* monoclinic lead protactinium selenide Pb3Pa2Se8 (C2/m): r2SCAN+rVV10 mean atomic volume 31 Å³/atom
* orthorhombic barium bismuth arsenide Ba2BiAs (Cmcm): r2SCAN+rVV10 mean atomic volume 37 Å³/atom
* monoclinic La3AsS3 (P21/m), -0.8% strain applied along the [001] axis: PBEsol mean atomic volume 28 Å³/atom
* AlB2-type TaB2 (P6/mmm): r2SCAN+rVV10 mean atomic volume 9 Å³/atom; vs lab value: volume 8.98 Å³/atom (diffraction)
* Ba2NiAs2 (C2/m): r2SCAN mean atomic volume 29 Å³/atom
* monoclinic Al2AgNa3B2S8 (C2): r2SCAN mean atomic volume 19 Å³/atom
* CdV2Te4 (C2/m): HSE06 mean atomic volume 26 Å³/atom
* rhombohedral thallium manganese fluoride TlMnF6 (R-3): PBEsol mean atomic volume 15 Å³/atom
* orthorhombic ordered In0.2Ga0.8P0.6As0.4 (Imm2): GFN1-xTB (tight binding) mean atomic volume 23 Å³/atom
* CrFe5Al2 (I4/mmm): r2SCAN mean atomic volume 13 Å³/atom
* tetragonal copper mercury tin selenide Cu2HgSnSe4 (I-4): PET-MAD-S 1.6 (machine-learned potential) mean atomic volume 25 Å³/atom; vs lab value: Cu2HgSnSe4 (I-42m): volume 24.25 Å³/atom (diffraction)
* Ag2SnGeBr6 (R3): r2SCAN+SOC mean atomic volume 32 Å³/atom